Calculated properties

Q: What does DFT (r2SCAN) give for Sc<sub>2</sub>MgRh<sub>4</sub>Zn (R-3m)?
A: The bare plasma frequency ω<sub>pl</sub> is 5.15 eV, the Fermi-surface rms average of v<sub>F</sub> is 6.19 ×10⁵ m/s, the product of electrical resistivity ρ and carrier mean free path λ is 11.9 ×10⁻¹⁶ Ω m², the lowest Drude plasma frequency is 5.11 eV, the largest principal plasma frequency is 5.18 eV and the resistivity × MFP along the best axis is 11.7 ×10⁻¹⁶ Ω m².

Q: What does DFT (r2SCAN) give for a neutral vacancy on the Ca sublattice in Ca<sub>2</sub>Zn<sub>4</sub>GeSi<sub>3</sub> (P-4m2) (30-atom cell)?
A: The average outward displacement of the defect's nearest neighbors is -0.029 Å and the maximum atomic displacement in the host lattice is 0.080 Å.

Task: estimate the DFT (r2SCAN) result for Ca<sub>2</sub>Pd<sub>3</sub>AuAs<sub>4</sub> (P-4m2).
Answer: computed band-gap energy (incl. SOC) 0.00 eV

Q: What does r2SCAN+U give for MnTi<sub>2</sub>O<sub>5</sub> (C2/c)?
A: The hydrostatic pressure coefficient of the energy gap is -30.3 meV/GPa, the computed band gap volume deformation potential is 5.30 eV, the computed direct-gap volume deformation potential a<sub>V</sub> is 4.91 eV, the d ln μ/d ln V of the magnetic moment μ is 0.09 and the bulk modulus of elasticity is 175 GPa.

Task: estimate the r2SCAN+rVV10 result for Sn<sub>4</sub>Bi<sub>2</sub>Sb (R-3m).
Answer: reflectivity for light of wavelength 450 nm 90 %, reflectivity for light of wavelength 550 nm 90 %, reflectivity for light of wavelength 633 nm 89 % and reflectivity for light of wavelength 650 nm 89 %

Q: What does r2SCAN0 give for TbScO<sub>3</sub> (terbium scandate) (Pnma)?
A: The mean atomic volume is 12.2 Å³ per atom.
As measured, it has a volume of 12.39 Å³/atom (diffraction).

Task: estimate the DFT (r2SCAN) result for Mg<sub>6</sub>AgSn (P-6m2).
Answer: computed E<sub>gap</sub> 0.00 eV

Task: estimate the DFT (r2SCAN) result for Ti<sub>4</sub>Fe<sub>3</sub>Ni (Pmmm).
Answer: local magnetic moment on Ni 0.44 Bohr magnetons

Q: What does r2SCAN+rVV10 shifted to the HSE06 gap give for SrBi<sub>3</sub>O<sub>4</sub>I<sub>3</sub> (I4mm)?
A: The computed excess of the optical onset over the energy gap is 1.46 eV, the threshold energy for direct absorption of 10 per micrometer is 2.96 eV, the absorption coefficient at 589 nm from direct transitions is 0.61 per μm and the ideal solar cell efficiency η (thickness L = 0.5 μm, direct absorption) is 5.9 %.

Q: What does r2SCAN+rVV10 give for amorphous Zn53Sn34W13 oxide (remark: a learned potential made the glass)?
A: The mean Born effective charge of oxygen is -2.05 e, the mean Born effective charge of tin is 4.05 e, the mean Born effective charge of tungsten is 5.64 e and the mean Born effective charge of zinc is 2.23 e.

Task: estimate the hybrid DFT (HSE06) result for LiCdCl<sub>3</sub> (Pm-3m).
Answer: computed min. direct gap 4.312 eV

Q: What does DFT (r2SCAN) give for GdPdH<sub>4</sub> (Cmcm)?
A: The minimum Pd–H interatomic distance is 1.71 Å and the minimum Gd–H interatomic distance is 2.33 Å.

Task: estimate the DFT (r2SCAN) result for F migration by the interstitial mechanism in LaAlO3 (R-3c) (rhombohedral, charge -1).
Answer: E<sub>m</sub> (3D) 0.78 eV

Q: What does r2SCAN with HSE06 band edges give for a vacancy on the Te sublattice in BiGaTeO<sub>6</sub> (P312) (in the growth that favours it most)?
A: The defect formation energy ΔH<sub>D</sub>,q (q = +3, E<sub>F</sub> = E<sub>V</sub>) is 6.60 eV, the defect formation energy ΔH<sub>D</sub>,q (q = +1, E<sub>F</sub> = E<sub>V</sub>) is 7.90 eV, the defect formation energy ΔH<sub>D</sub>,q (q = -1, E<sub>F</sub> = E<sub>V</sub>) is 9.91 eV, the defect formation energy ΔH<sub>D</sub>,q (q = -2, E<sub>F</sub> = E<sub>V</sub>) is 11.01 eV, the defect formation energy ΔH<sub>D</sub>,q (q = -3, E<sub>F</sub> = E<sub>V</sub>) is 12.41 eV and the defect formation energy ΔH<sub>D</sub>,q (q = -4, E<sub>F</sub> = E<sub>V</sub>) is 13.97 eV.

Q: What does hybrid DFT (HSE06) give for LaAgCdSb<sub>2</sub> (P3m1) (at 1 GPa)?
A: The cell parameter a is 4.667 Å, the c-axis length is 7.476 Å, the ρ is 7.096 g/cm^3, the ⟨d<sub>NN</sub>⟩ is 2.913 Å, the shortest bond length from Cd to its first coordination sphere is 2.851 Å and the distance from cadmium to the furthest atom in its first coordination sphere is 2.877 Å.

Task: estimate the r2SCAN + spin-orbit coupling result for electrons in Sr3In2O6 (I4/mmm).
Answer: Seebeck coefficient (1e+18 cm⁻³ doping, 600 K) -460 uV/K, Seebeck coefficient (1e+19 cm⁻³ doping, 600 K) -266 uV/K and Seebeck coefficient (1e+20 cm⁻³ doping, 600 K) -107 uV/K

Q: What does hybrid DFT (HSE06) give for Y3Sc2Al3O12 (Ia-3d)?
A: The cell parameter a is 12.321 Å.
In experiments on it, a = 12.324 Å.

Q: What does r2SCAN+U give for CrP<sub>2</sub>O<sub>7</sub> (P2<sub>1</sub>/c)?
A: The n(Cr 3d) per atom summed over filled states is 3.9, the normalized first moment of the occupied Cr 3d projected density of states about the VBM is -3.38 eV, the n(P 3p) per atom summed over filled states is 1.1, the normalized first moment of the occupied P 3p projected density of states about the VBM is -5.89 eV, the n(O 2p) per atom summed over filled states is 5.0 and the normalized first moment of the occupied O 2p projected density of states about the VBM is -3.46 eV.

Q: What does r2SCAN+rVV10 give for BaSr<sub>2</sub>PbCl<sub>8</sub> (Pmmm)?
A: The computed min. direct gap is 4.78 eV and the computed band-gap energy (incl. SOC) is 3.90 eV.

Q: What does hybrid DFT (HSE06) give for Pt5TlAs (P4/mmm)?
A: The computed E<sub>gap</sub> is 0.00 eV.

Q: What does r2SCAN+rVV10 give for Cs<sub>6</sub>Si<sub>2</sub>OS<sub>6</sub> (P2<sub>1</sub>/c)?
A: The mean atomic volume is 31.9 Å³ per atom.

Task: estimate the DFT (r2SCAN) result for Ta<sub>5</sub>VMn<sub>4</sub> (P4/mmm).
Answer: n(Ta 5d) per atom summed over filled states 4.0, occupied Ta 5d band center relative to the Fermi level -2.62 eV, n(V 3d) per atom summed over filled states 3.9, occupied V 3d band center relative to the Fermi level -1.50 eV, n(Mn 3d) per atom summed over filled states 6.0 and occupied Mn 3d band center relative to the Fermi level -1.87 eV

Task: estimate the hybrid DFT (HSE06) result for TaPtGe (P2<sub>1</sub>/m).
Answer: mean atomic volume 16.1 Å³ per atom

Task: estimate the hybrid DFT (HSE06) result for BaSrMgAs2 (Cmc21).
Answer: computed min. direct gap 1.71 eV and computed band-gap energy (incl. SOC) 1.45 eV